Simulation summary

crystal, space group, system, functional, remark, result, lab value
Nb1 Pt1 Zn1, P63/mmc, -, DFT-r2SCAN, -, Nb-4d N(E_F) per eV per Nb atom 0.84; Pt-5d N(E_F) per eV per Pt atom 0.16; Zn-3d N(E_F) per eV per Zn atom 0.013, -
Nb2PtAl, P4/mmm, -, DFT-r2SCAN, -, reflectance dip wavelength 580 nm; reflectance at the dip 59 %, -
Ba2IrPtGe, P4/nmm, -, DFT-r2SCAN, -, 11 component of the elastic stiffness tensor in Voigt notation 108 GPa; 12 component of the elastic stiffness tensor in Voigt notation 46.6 GPa; 13 component of the elastic stiffness tensor in Voigt notation 29.5 GPa; 33 component of the elastic stiffness tensor in Voigt notation 64.0 GPa; 44 component of the elastic stiffness tensor in Voigt notation 9.6 GPa; 66 component of the elastic stiffness tensor in Voigt notation 49.5 GPa, -
Co4 P4 S3 Se1, R3, -, PET-OMat-S (machine-learned potential), -, formation energy per atom -0.53 eV per atom, -
PdSbSe, P213, -, DFT-r2SCAN, -, average Bader charge of Pd -0.18 e; average Bader charge of Sb 0.69 e; average Bader charge of Se -0.51 e, -
KNbO3/Sr0.5Pb0.5TiO3 on PrScO3(001), -, -, a dielectric-dependent hybrid with spin–orbit coupling, this method failed a lab check: barrier for electrons, conduction band discontinuity ΔE_c (positive if higher in Sr0.5Pb0.5TiO3) 0.550 eV, -
NbCl5, P21/c, -, r2SCAN+rVV10, -, band gap pressure coefficient -54.4 meV/GPa; calculated change in band gap per unit volumetric strain 0.67 eV; calculated derivative of the smallest direct gap with respect to ln V 0.51 eV; bulk modulus (K) 12.3 GPa, -
Mg3GaSn4, Pmmm, -1% biaxial strain in the (001) plane, DFT-PBEsol, -, calculated bandgap 0.00 eV, -
Cl3 La3 O6 U1, P63/m, -, DFT-r2SCAN, -, one-dimensional r.m.s. amplitude of vibration of lanthanum atoms at 298 K 0.081 Å; one-dimensional r.m.s. amplitude of vibration of uranium atoms at 298 K 0.069 Å; one-dimensional r.m.s. amplitude of vibration of oxygen atoms at 298 K 0.091 Å; one-dimensional r.m.s. amplitude of vibration of chlorine atoms at 298 K 0.109 Å, -
Nb3Si(110)/cubic LaAlO3(110) Schottky contact, -, -, r2SCAN+rVV10 with HSE06 band edges, this method failed a lab check: a barrier's change between two metals on one substrate, Φ_Bn 0.78 eV; Φ_Bp 4.09 eV, -
Br2 Tl1, Pnna, -, r2SCAN+rVV10, -, conduction-band effective mass along b 0.58 m_0; effective electron mass in the a direction 0.61 m_0; electron effective mass along c 0.75 m_0, -
Br2 F2 Na1 Tl1, R-3m, -, DFT-r2SCAN, -, net spin moment 0.00 μ_B/atom, -
Mg2Ni6BC, Fm-3m, -, DFT-r2SCAN, -, saturation magnetization 0.13 T; electron spin polarisation at ε_F -45 %, -
NiAs-type TiAs, P63/mmc, -, DFT-r2SCAN, -, R at λ = 450 nm 43 %; R at λ = 550 nm 45 %; R at λ = 633 nm 46 %; R at λ = 650 nm 46 %, -
Mg1 O4 Ru1, P21/c, -, DFT-r2SCAN, -, bulk modulus B 152 GPa, -
Ga1 Pd1 Y2, P4/mmm, -, DFT-r2SCAN, -, electric field gradient (EFG) V_zz at yttrium nuclei -0.45 ×10²¹ V/m²; EFG asymmetry (Y) 0.00; electric field gradient (EFG) V_zz at palladium nuclei -1.14 ×10²¹ V/m²; EFG asymmetry (Pd) 0.00; Pd quadrupolar coupling constant C_Q (absolute value) 18.2 MHz; maximum palladium nuclear quadrupole resonance (NQR) frequency 5.45 MHz, -
Ga1 Mg2 Na1 O4, I-42m, -, optPBE-vdW, -, volume 12.8 Å³ per atom, -
Pd4Au, Immm, +0.5% biaxial strain in the (010) plane, HSEsol, -, calculated bandgap 0.00 eV, -
Ag1 Cu2 Rh1, Pmm2, -, PET-OMAD-S (machine-learned potential), -, wavenumber of the lowest-lying optical phonon at the Brillouin zone centre (negative if imaginary) 91.30 cm^-1, -
AgIn2, P4/nmm, -, DFT-HSE06, doubtful: it includes the strain energy of another functional's geometry, formation energy per atom 0.01 eV per atom, -
β-Cu2P2O7(110) slab, -, "outermost layer O, subsurface O and Cu, from the bulk band edges", DFT-r2SCAN, -, E_vac − E_CBM 5.24 eV, -
Mg1 Pd1 Sr1 Zn1, R3m, -, DFT-HSE06, -, wavenumber of the lowest-lying optical phonon at the Brillouin zone centre (negative if imaginary) 72.69 cm^-1, -
Cs1 F6 Li1 Pd1, P312, -, DFT-r2SCAN, -, Li quadrupolar coupling constant C_Q (absolute value) 0.020 MHz; maximum lithium nuclear quadrupole resonance (NQR) frequency 0.010 MHz; electric field gradient (EFG) V_zz at fluorine nuclei 21.2 ×10²¹ V/m²; EFG asymmetry (F) 0.12, -
Ge1 Li2 Ra1 S4, I-42m, -, DFT-r2SCAN, -, calculated SOC-corrected minimum direct gap 2.69 eV, -
Cu3 Li2 O14 Se4, C2/c, T = 600 K, DFT-r2SCAN, -, a-axis lattice thermal conductivity 1.2 W m⁻¹ K⁻¹; lattice contribution to the b-axis thermal conductivity 1.4 W m⁻¹ K⁻¹; lattice thermal conductivity along the c axis 0.92 W m⁻¹ K⁻¹, -
zinc-blende InBi, -, -, r2SCAN+rVV10, -, volume 37.8 Å³ per atom, InBi (P4/nmm): volume 29.88 Å³/atom (diffraction)
Ba1 S3 Te1, Pnma, "lanthanum-on-barium substitution, in the growth environment that most promotes this defect", r2SCAN+rVV10 with HSE06 band edges, further charges may be stable, defect formation energy at mid-gap 0.91 eV, -
B2 C1 Rh2 Y1, I4/mmm, "neutral yttrium-site vacancy, at the Y-rich extreme", DFT-r2SCAN, -, unrelaxed defect formation energy 6.12 eV; variation of the total magnetic moment 0.0 Bohr magnetons, -
Ge1 N4 Si1 Zn2, I-4, T = 600 K, DFT-r2SCAN, -, force from third-order IFCs as % of that from second-order IFCs at classical thermal displacements 18; percent 4-phonon contribution to τ⁻¹ of heat-carrying phonons 8; percentage of κ_lat carried by phonon coherences 1, -
Mo2 O11 V2, R-3m, -, r2SCAN+rVV10, -, electron effective mass m* 0.95 m_0, -
Y5Mo2O12, Pmn21, at 300 K, r2SCAN+U, -, 50% quantile of the κ_L-weighted phonon frequency distribution for a 100 nm grain size 77 cm^-1; 90% quantile of the κ_L-weighted phonon frequency distribution for a 100 nm grain size 240 cm^-1, -
C17H16O3S, P-1, -, r2SCAN+rVV10, -, n-type DOS effective mass 8.6 m_0; effective density of states in the conduction band at 300 K 6.3e+20 per cm³; energy separation to the next conduction band 0.00 eV; hole effective mass m_p* 4.5 m_0; effective hole mass for density of states calculations 6.1 m_0; effective DOS N_v (T = 300 K) 3.8e+20 per cm³, -